First-principles data

[PBEsol+SOC] ilmenite NiTiO3 [R-3], at 8 GPa: largest spin moment on one atom = 1.484 μB, largest orbital moment on one atom, in size = 0.137 μB; vs expt.: NiTiO3 (R-3) at ambient pressure: ordered moment = 2.25 μB (for Ni)
[r2SCAN+rVV10] C24H24CuN6O8S2 [P-1]: volume = 8.9 Å³/atom
[DFT-r2SCAN] Ag₂DyTbS₄ [No. 35]: mean electron effective mass = 0.51 m_e
[DFT-r2SCAN] Ni₅BaSb₃ [No. 63]: width of hyperbolic range = 0.00 eV, mean interband ε2 from 800 to 2500 nm = 36
[r2SCAN+U] VB₂O₅ [No. 38]: largest atomic moment = 0.72 μB, magnetisation = 0.00 T, lead of parallel spins over the best other order = -16 meV per magnetic atom
[DFT-r2SCAN] BaTiV2O8 [P-3m1], neutral Ti vacancy, Ti-rich: unrelaxed formation energy = 18.31 eV, change of net moment = 2 μB
[PBEsol+SOC] PtTa [No. 221]: density of states within about 0.2 eV of the Fermi level = 1.397 states/eV per atom
[DFT-r2SCAN] CoSr₅ [No. 62]: largest spin moment within a sphere = 1.96 μB, best other order less best altermagnet = -54 meV per magnetic atom